Formula & Space group & Functional & Phonon entropy at 50 K [J/(mol K)] & Phonon entropy at 100 K [J/(mol K)] & Phonon entropy at 200 K [J/(mol K)] & Phonon entropy at 298 K [J/(mol K)] & Phonon entropy at 600 K [J/(mol K)] & Phonon entropy at 1000 K [J/(mol K)] & experiment \\
\hline
SrSnSe3 & Pnma & r2SCAN+rVV10 & 27.0 & 78.5 & 153.0 & 200.0 & 285.5 & 349.0 & - \\
triclinic La$_{2}$FeGeO$_{6}$ & P$\bar{1}$, triclinic & r2SCAN+U & 17 & 61 & 149 & 223 & 377 & 500 & - \\
orthorhombic perovskite sodium metaantimonate (NaSbO3) & - & r²SCAN & 3.5 & 19.0 & 59.5 & 94.0 & 169.0 & 230.0 & - \\
orthorhombic BaY$_{2}$S$_{4}$ & Pnma, orthorhombic & r2SCAN+rVV10 & 21.0 & 70.7 & 159.6 & 221.9 & 339.5 & 427.7 & - \\
cubic RhAsS & P2$_{1}$3, cubic & r²SCAN & 2.7 & 15.3 & 46.2 & 70.8 & 119.7 & 157.2 & - \\
monoclinic barium pyroselenite (BaSe$_{2}$O$_{5}$) & P2$_{1}$/c, monoclinic & r²SCAN & 26.4 & 73.6 & 151.2 & 209.6 & 330.4 & 428.0 & - \\
Pb2Bi2Te5 & P-3m1 & r2SCAN+rVV10 & 113.4 & 235.8 & 380.7 & 468.9 & 624.6 & 738.9 & - \\
La3FeSiS7 & P63 & r²SCAN & 42 & 128 & 274 & 378 & 576 & 726 & - \\
tetragonal barium selenate (BaSeO$_{4}$) & I4$_{1}$/a, tetragonal & r²SCAN & 19.8 & 54.0 & 109.8 & 151.2 & 239.4 & 311.4 & BaSeO4 (Pnma): standard entropy 42 cal/(mol K) (298 K) \\
cubic Mg$_{3}$Mo$_{2}$Al$_{18}$ & Fd$\bar{3}$m, cubic & r²SCAN & 23 & 133 & 386 & 580 & 957 & 1244 & - \\
HfSe2 & R-3m & r2SCAN+rVV10 & 15.9 & 43.8 & 86.7 & 114.6 & 165.6 & 203.7 & - \\
CoPO4 & C2221 & r2SCAN+U & 14.4 & 37.8 & 79.2 & 114.6 & 195.0 & 264.6 & - \\
bilayer ruthenate Ca$_{3}$Ru$_{2}$O$_{7}$ & - & r²SCAN & 10 & 49 & 150 & 238 & 424 & 571 & - \\
monoclinic SrSn$_{3}$Se$_{4}$ & Pm, monoclinic & r2SCAN+rVV10 & 65.6 & 158.4 & 280.8 & 357.6 & 495.2 & 596.8 & - \\
rhombohedral Cs$_{3}$(B$_{12}$H$_{12}$)Cl & R$\bar{3}$m, rhombohedral & r²SCAN & 76 & 160 & 269 & 367 & 644 & 918 & - \\
Ba2GeP2 & P21/c & r2SCAN+rVV10 & 26.5 & 72.5 & 141.0 & 186.5 & 271.0 & 334.0 & - \\
hexagonal erbium(III) hydroxide (Er(OH)$_{3}$) & P6$_{3}$/m, hexagonal & r²SCAN & 7.0 & 24.5 & 66.5 & 104.3 & 191.1 & 263.2 & standard entropy 128.6 J/(mol K) (hexagonal, 298 K) \\
monoclinic Ba$_{2}$P$_{7}$I & P2$_{1}$/m, monoclinic & r2SCAN+rVV10 & 50 & 124 & 239 & 323 & 485 & 610 & - \\
foordite (tin niobate) (SnNb2O6) & - & r²SCAN & 13.5 & 48.6 & 123.3 & 186.3 & 322.2 & 431.1 & - \\
2H-aluminium nitride (AlN) & - & r²SCAN & 0.2 & 2.0 & 10.0 & 19.8 & 45.8 & 69.0 & standard entropy 20.2 J/(mol K) (298.15 K, evaluated compilation) \\
monoclinic Ba$_{2}$CoInO$_{5}$ & P2$_{1}$, monoclinic & r2SCAN+U & 24.3 & 73.8 & 165.6 & 236.7 & 379.8 & 491.4 & - \\
tetragonal Zr$_{2}$Pt$_{2}$AlSb & I$\bar{4}$2d, tetragonal & r²SCAN & 18.0 & 64.2 & 142.8 & 197.4 & 298.2 & 373.8 & - \\
dolomite-type MgSn(BO$_{3}$)$_{2}$ & - & r²SCAN & 4 & 21 & 75 & 127 & 255 & 369 & - \\
In4Se3S2 & C2/m & r2SCAN+rVV10 & 51.3 & 141.3 & 271.8 & 356.4 & 510.3 & 623.7 & - \\